First-principles data

Cs2TeS2 [Cmc21, orthorhombic] by PBE => net magnetic moment 0.00 μB per atom
Cs2AgFeF6 [P4/mmm, tetragonal], transition: Néel by PBE force theorem => Curie-Weiss temperature by the force theorem -291 K
VMoCSi [P3m1] by MACE-MPA-0 (machine-learned potential) => formation energy -0.21 eV per atom
CeV2B6 [Immm, orthorhombic], no spin by PBE => formation energy -0.71 eV per atom
LiZnN [F-43m] by PBEsol => lattice constant a 4.859 Å, density 4.998 g/cm³, mean distance to the nearest neighbour 2.104 Å, mean distance from N to its 8 nearest neighbours 2.104 Å [experimental value: a = 4.877 Å (C1_b, ordered), density 4.61 g/cm³ (antifluorite type)]
L21 YPd2In by PBEsol => density 9.232 g/cm³, mean distance to the nearest neighbour 2.898 Å, lattice constant a 6.692 Å, mean distance from the In site to its 8 nearest neighbours 2.898 Å
Cs2OsO5 [Pnma, orthorhombic] by PBEsol => net magnetic moment 0.00 μB per atom
NbP [P-6m2, hexagonal] by PBE+rVV10L => resistivity times mean free path, ρλ (in the basal plane) 53.26 10⁻¹⁶ Ω m², resistivity times mean free path, ρλ (along c) 32.76 10⁻¹⁶ Ω m²
NbTa2 [P-3m1, trigonal] by PBE => density of states within about 0.2 eV of the Fermi level 1.275 states/eV per atom, mean Fermi velocity 3.942 10⁵ m/s
fluorite-type CoSi2 [Fm-3m, cubic], at 10 GPa by PBEsol => lowest optical phonon at the zone centre (negative if imaginary) 372.1 cm⁻¹, electron-phonon coupling constant λ 0.350, electrons' mean free path at 300 K 12.23 nm
CsF [P63/mmc, hexagonal] by r²SCANh => volume 27.1 Å³ per atom [experimental value: CsF (Fm-3m): volume 27.11 Å³/atom (diffraction)]
ordered ZnS0.5Se0.5 [P3m1, trigonal] by Stillinger-Weber (force field) => volume 21.4 Å³ per atom
Ba2SrAl3Ge3H3 [R3, rhombohedral] by PBEsol => density 4.585 g/cm³, mean distance to the nearest neighbour 2.138 Å, lattice constant a 7.441 Å, lattice constant c 15.05 Å, mean distance from Ba to its 3 nearest neighbours 2.580 Å, mean distance from Sr to its 3 nearest neighbours 2.469 Å
Ca2Y2S5 [C2/m] by PBE => net magnetic moment 0.00 μB per atom
RhI2Cl [Cmc21] by HSE06 => calculated least direct gap 1.95 eV
3C-GaP, -0.75% biaxial strain in the (001) plane by PBEsol => volume 19.9 Å³ per atom [experimental value: unstrained GaP (F-43m): volume 20.24 Å³/atom (diffraction)]
FePt2Ni [Pmmm, orthorhombic] by PET-OMat-S (machine-learned potential) => shear modulus (Hill average) 114.2 GPa, Young's modulus (Hill average) 286.1 GPa, Poisson's ratio (Hill average) 0.252, longitudinal speed of sound in a polycrystal 4.652 km/s, transverse speed of sound in a polycrystal 2.679 km/s, elastic Debye temperature 375.1 K
ScZr2CTe [Cmcm, orthorhombic] by r2SCAN => share of sunlight that a flat surface absorbs 50 %, plasmonic quality −ε1/ε2 at 633 nm 0.00, reflectance at 633 nm 48 %, share of daylight that a film 10 nm thick passes 37 %
LiBC [P63/mmc, hexagonal], at 3 GPa by PBEsol => lowest optical phonon at the zone centre (negative if imaginary) 187.3 cm⁻¹, mean lattice thermal conductivity at 300 K 94.20 W/(m K), lattice thermal conductivity across the c axis at 300 K 128.5 W/(m K), mean lattice thermal conductivity at 300 K with a single isotope of each element 107.1 W/(m K)
MnRhGe [P-62m, hexagonal] by r2SCAN => volume 14.8 Å³ per atom [experimental value: MnRhGe (Ima2): volume 14.71 Å³/atom (diffraction)]
L12 TiPd3 [Pm-3m] by r2SCAN => volume 14.8 Å³ per atom [experimental value: volume 13.94 Å³/atom (diffraction)]
Sr2NCl [R-3m, rhombohedral] by vdW-DF2 => lowest optical phonon at the zone centre (negative if imaginary) 104.3 cm⁻¹
LaZn [Pm-3m, cubic] by r2SCAN => volume 26.4 Å³ per atom [experimental value: volume 26.37 Å³/atom (diffraction)]
CuHg2AsSe4 [Cm, monoclinic] by HSE06 => calculated least direct gap 1.66 eV, calculated band gap with spin-orbit coupling 1.45 eV